{"compound": "CaZn2", "space_group": "Imma", "lab value": "a = 4.591, b = 7.337, c = 7.667 Å (on the paper's own axes)", "method": "r²SCAN+D3", "lattice parameter a [Å]": 4.505, "lattice constant b [Å]": 7.263, "lattice parameter c [Å]": 7.363}
{"compound": "PbCsBr3", "space_group": "P4/mbm, no. 127", "system": "under biaxial strain of -1.2% in the (001) plane", "lab value": "unstrained PbCsBr3 (orthorhombic, Pnma): density 4.87 g/cm³ (300 K)", "method": "DFT-HSE06", "lattice parameter a [Å]": 8.173, "lattice parameter c [Å]": 6.072, "density [g/cm^3]": 4.747, "average nearest-neighbor distance [Å]": 3.142, "distance from bromine to the closest atom in its first coordination shell [Å]": 2.987, "maximum distance from Br to its first-shell neighbors [Å]": 3.036}
{"compound": "Hf2S2SeTe", "space_group": "P1", "system": "N substituting for S (site 2 of 4), 1 in 8", "method": "r²SCAN+D3(BJ)", "lattice parameter a [Å]": 3.669, "lattice constant b [Å]": 6.419, "lattice parameter c [Å]": 12.92, "average distance from the dopant site to its 3 nearest neighbors [Å]": 2.067, "change in cell volume per atom [%]": -4.079}
{"compound": "Pd6Y2B", "space_group": "P4/mmm, no. 123", "method": "DFT-r2SCAN", "lattice parameter a [Å]": 4.275, "lattice parameter c [Å]": 8.028}
{"compound": "Al8Cu3Nb", "space_group": "C222, no. 21", "system": "under an applied pressure of 12 GPa", "method": "DFT-r2SCAN", "lattice parameter a [Å]": 5.041, "lattice constant b [Å]": 8.643, "lattice parameter c [Å]": 7.911, "density [g/cm^3]": 4.812, "average nearest-neighbor distance [Å]": 2.481, "⟨d⟩ from the Nb site to its 10 NNs [Å]": 2.560}
{"compound": "VNb2Si2", "space_group": "P4/mbm, no. 127", "method": "DFT-r2SCAN", "lattice parameter a [Å]": 6.506, "lattice parameter c [Å]": 3.538, "density [g/cm^3]": 6.495, "average nearest-neighbor distance [Å]": 2.484}
{"compound": "C14H18Br2At2N2", "space_group": "P-1", "system": "-1.5% uniaxial strain along [100]", "method": "DFT-r2SCAN", "lattice parameter a [Å]": 7.613, "lattice constant b [Å]": 8.413, "lattice parameter c [Å]": 8.788, "density [g/cm^3]": 2.627, "average nearest-neighbor distance [Å]": 1.298, "distance from nitrogen to the closest atom in its first coordination shell [Å]": 1.351}
{"compound": "ZnBaOS", "space_group": "P3m1, no. 156", "method": "DFT-HSE06", "lattice parameter a [Å]": 4.026, "lattice parameter c [Å]": 6.140, "density [g/cm^3]": 4.832, "average nearest-neighbor distance [Å]": 2.194, "mean interatomic distance between barium and its 3 nearest neighbouring atoms [Å]": 2.510}
{"compound": "hexagonal perovskite Nb4Ba5O15", "system": "Sc_Ba center (site 3 of 3), 1/5 substitution", "method": "DFT-r2SCAN", "lattice parameter a [Å]": 5.831, "lattice parameter c [Å]": 11.84, "average distance from the dopant site to its 12 nearest neighbors [Å]": 2.861, "change in cell volume per atom [%]": -0.724}
{"compound": "Fe2AlGe", "space_group": "Fmm2", "system": "spins ferromagnetic", "method": "DFT-PBEsol", "lattice parameter a [Å]": 5.675, "lattice constant b [Å]": 11.35, "lattice parameter c [Å]": 11.32, "density [g/cm^3]": 7.702, "average nearest-neighbor distance [Å]": 2.426}
{"compound": "CuMgCa", "space_group": "P2_1/c, no. 14", "system": "Li_Mg center, 1/8 substitution", "method": "DFT-r2SCAN", "lattice parameter a [Å]": 6.506, "lattice constant b [Å]": 5.700, "lattice parameter c [Å]": 7.941, "average distance from the dopant site to its 3 nearest neighbors [Å]": 2.801, "change in cell volume per atom [%]": -0.397}
{"compound": "Fe4W", "space_group": "Fmmm, no. 69", "method": "DFT-r2SCAN", "lattice parameter a [Å]": 4.128, "lattice constant b [Å]": 4.129, "lattice parameter c [Å]": 14.51, "density [g/cm^3]": 10.94, "average nearest-neighbor distance [Å]": 2.500, "mean interatomic distance between tungsten and its 14 nearest neighbouring atoms [Å]": 2.723}
{"compound": "V5Rh4Pd", "space_group": "P4/mmm", "method": "DFT-r2SCAN", "lattice parameter a [Å]": 2.702, "lattice parameter c [Å]": 18.49}
{"compound": "C18H4Cl4N4S4", "space_group": "P-1, no. 2", "system": "under an applied pressure of 1.5 GPa", "lab value": "C18H4Cl4N4S4 (P-1): a = 6.1, b = 7.63, c = 10.25 Å (single crystal, single-crystal X-ray diffraction, on the paper's own axes)", "method": "HSE06+D3", "lattice parameter a [Å]": 5.968, "lattice constant b [Å]": 7.519, "lattice parameter c [Å]": 10.18, "density [g/cm^3]": 2.075, "average nearest-neighbor distance [Å]": 1.364, "distance from chlorine to the closest atom in its first coordination shell [Å]": 1.702}
{"compound": "TiNb2Hf2C5", "space_group": "R3m, no. 160", "system": "Zr_Ti center, 1/4 substitution", "method": "DFT-r2SCAN", "lattice parameter a [Å]": 3.205, "lattice parameter c [Å]": 39.28, "average distance from the dopant site to its 6 nearest neighbors [Å]": 2.285, "change in cell volume per atom [%]": 1.288}
{"compound": "ordered Ta0.5Nb0.5Pd2", "space_group": "Cmmm, no. 65", "system": "under biaxial strain of +2% in the (001) plane", "method": "DFT-r2SCAN", "lattice parameter a [Å]": 4.847, "lattice constant b [Å]": 8.586, "lattice parameter c [Å]": 4.687, "density [g/cm^3]": 11.91, "average nearest-neighbor distance [Å]": 2.724, "distance from niobium to the closest atom in its first coordination shell [Å]": 2.725}